ScMn₆GaGe₅ [No. 187]
functional: DFT-r2SCAN
shear modulus G: 92.2 GPa
modulus of elasticity: 224 GPa
Poisson coefficient: 0.21
crystallographic density Dx: 7.21 g/cm^3
hydrostatic bulk modulus: 131 GPa
AU: 0.04

CrBO₃ [No. 167]
functional: r2SCAN+U
shear modulus G: 125 GPa
modulus of elasticity: 314 GPa
Poisson coefficient: 0.26
crystallographic density Dx: 4.24 g/cm^3
hydrostatic bulk modulus: 207 GPa
AU: 0.62

Mn2C [P-31m]
functional: DFT-r2SCAN
shear modulus G: 65 GPa

NaTi4W18Bi4 [P4/mmm]
functional: DFT-r2SCAN
shear modulus G: 43 GPa
modulus of elasticity: 112 GPa

Sr₃Cr₂MoO₉ [No. 164]
functional: r2SCAN+U
shear modulus G: 109 GPa
modulus of elasticity: 270 GPa
Poisson coefficient: 0.24
crystallographic density Dx: 5.66 g/cm^3
hydrostatic bulk modulus: 170 GPa
AU: 0.01

Y₂Ni₁₂Si₇ [No. 174]
functional: DFT-r2SCAN
shear modulus G: 68.9 GPa
modulus of elasticity: 183 GPa
Poisson coefficient: 0.33
crystallographic density Dx: 6.78 g/cm^3
hydrostatic bulk modulus: 178 GPa
AU: 0.25

ZnC₈O₄F₄·4H₂O [No. 2]
functional: r2SCAN+rVV10
shear modulus G: 15.3 GPa
modulus of elasticity: 39.2 GPa
Poisson coefficient: 0.28
crystallographic density Dx: 2.31 g/cm^3
hydrostatic bulk modulus: 23.0 GPa
AU: 3.2

hexagonal VB₂
functional: DFT-r2SCAN
shear modulus G: 256 GPa
modulus of elasticity: 597 GPa
Poisson coefficient: 0.16
crystallographic density Dx: 5.18 g/cm^3
hydrostatic bulk modulus: 293 GPa
AU: 0.12
observed: Young's modulus 510 GPa, density 5.1 g/cm³ (hexagonal, X-ray), bulk modulus 322 GPa

perovskite EuScO₃
functional: DFT-r2SCAN
shear modulus G: 84.6 GPa
modulus of elasticity: 218 GPa
Poisson coefficient: 0.29
crystallographic density Dx: 6.44 g/cm^3
hydrostatic bulk modulus: 170 GPa
AU: 0.04

Ti₅Nb₂Mo₅ [No. 12]
functional: DFT-r2SCAN
shear modulus G: 53.5 GPa
modulus of elasticity: 146 GPa
Poisson coefficient: 0.37
crystallographic density Dx: 7.69 g/cm^3
hydrostatic bulk modulus: 181 GPa
AU: 1.0

MgAu₅Ga [No. 123]
functional: DFT-r2SCAN
shear modulus G: 23.9 GPa
modulus of elasticity: 67.4 GPa
Poisson coefficient: 0.41
crystallographic density Dx: 14.3 g/cm^3
hydrostatic bulk modulus: 121 GPa
AU: 0.49

Ti₂ZnGa₃ [No. 65]
functional: DFT-r2SCAN
shear modulus G: 79.2 GPa
modulus of elasticity: 195 GPa
Poisson coefficient: 0.23
crystallographic density Dx: 6.76 g/cm^3
hydrostatic bulk modulus: 119 GPa
AU: 0.16

Y₃In₅O₁₂ [No. 230]
functional: DFT-r2SCAN
shear modulus G: 57.4 GPa
modulus of elasticity: 152 GPa
Poisson coefficient: 0.32
crystallographic density Dx: 6.24 g/cm^3
hydrostatic bulk modulus: 141 GPa
AU: 0.01

monoclinic YNiO₃ perovskite
functional: r2SCAN+U
shear modulus G: 88 GPa
modulus of elasticity: 229 GPa

Li₂GaBS₄ [No. 82]
functional: r2SCAN+rVV10
shear modulus G: 30 GPa
modulus of elasticity: 78 GPa

Ti₃TaO₃N [No. 189]
functional: DFT-r2SCAN
shear modulus G: 154 GPa
modulus of elasticity: 382 GPa

CsLa(SO₄)₂ [No. 14]
functional: DFT-r2SCAN
shear modulus G: 16.5 GPa
modulus of elasticity: 42.0 GPa
Poisson coefficient: 0.27
crystallographic density Dx: 4.07 g/cm^3
hydrostatic bulk modulus: 27.8 GPa
AU: 1.2
observed: density 4.13 g/cm³ (monoclinic, calculated from X-ray cell)

scheelite-type HfSiO4 [I41/a]
functional: DFT-r2SCAN
shear modulus G: 123 GPa
modulus of elasticity: 318 GPa
Poisson coefficient: 0.29
crystallographic density Dx: 7.71 g/cm^3
hydrostatic bulk modulus: 253 GPa
AU: 0.27
observed: density 7.76 g/cm³ (scheelite type); HfSiO4 (I41/amd): Young's modulus 297 GPa (powder, nanoindentation)

Sr2PtAu [P21/m]
functional: DFT-r2SCAN
shear modulus G: 23.9 GPa
modulus of elasticity: 61.8 GPa
Poisson coefficient: 0.30
crystallographic density Dx: 8.48 g/cm^3
hydrostatic bulk modulus: 50.1 GPa
AU: 0.29

Co2O3 [I-4m2]
functional: r2SCAN+U+rVV10
shear modulus G: 20 GPa
modulus of elasticity: 56 GPa

CaAgVO₄ [No. 62]
functional: DFT-r2SCAN
shear modulus G: 33.3 GPa
modulus of elasticity: 84.2 GPa
Poisson coefficient: 0.26
crystallographic density Dx: 4.50 g/cm^3
hydrostatic bulk modulus: 57.8 GPa
AU: 0.60

NaBC [No. 194]
functional: r2SCAN+rVV10
shear modulus G: 121 GPa
modulus of elasticity: 285 GPa

GdCuAl [No. 189]
functional: DFT-r2SCAN
shear modulus G: 48.0 GPa
modulus of elasticity: 121 GPa
Poisson coefficient: 0.26
crystallographic density Dx: 7.11 g/cm^3
hydrostatic bulk modulus: 84.9 GPa
AU: 0.70

Zr₂Re₃Zn [No. 194]
functional: DFT-r2SCAN
shear modulus G: 86 GPa

Ba₂VO₄ [No. 14]
functional: DFT-r2SCAN
shear modulus G: 33 GPa
modulus of elasticity: 85 GPa

Sr₂PdCu [No. 160]
functional: r2SCAN+rVV10
shear modulus G: 11.3 GPa
modulus of elasticity: 29.7 GPa
Poisson coefficient: 0.32
crystallographic density Dx: 4.53 g/cm^3
hydrostatic bulk modulus: 25.2 GPa
AU: 2.2

K₄SnTe₂Se₂ [No. 62]
functional: r2SCAN+rVV10
shear modulus G: 8.2 GPa
modulus of elasticity: 20.8 GPa
Poisson coefficient: 0.27
crystallographic density Dx: 3.46 g/cm^3
hydrostatic bulk modulus: 14.5 GPa
AU: 1.1

NdCuGe [No. 194]
functional: DFT-r2SCAN
shear modulus G: 53 GPa
modulus of elasticity: 133 GPa

Ag₆Si₂O₇ [No. 13]
functional: DFT-r2SCAN
shear modulus G: 17.8 GPa
modulus of elasticity: 49.9 GPa
Poisson coefficient: 0.40
crystallographic density Dx: 6.72 g/cm^3
hydrostatic bulk modulus: 81.6 GPa
AU: 0.94
observed: density 6.58 g/cm³ (monoclinic, single crystal)

Ti₄TaAl₅ [No. 123]
functional: DFT-r2SCAN
shear modulus G: 80.7 GPa
modulus of elasticity: 201 GPa
Poisson coefficient: 0.24
crystallographic density Dx: 5.21 g/cm^3
hydrostatic bulk modulus: 130 GPa
AU: 1.1

Ti₈Ga₄C₃N [No. 164]
functional: DFT-r2SCAN
shear modulus G: 120 GPa
modulus of elasticity: 287 GPa
Poisson coefficient: 0.19
crystallographic density Dx: 5.50 g/cm^3
hydrostatic bulk modulus: 155 GPa
AU: 0.01

Sc₂₇GeN₂₄ [No. 123]
functional: DFT-r2SCAN
shear modulus G: 141 GPa
modulus of elasticity: 336 GPa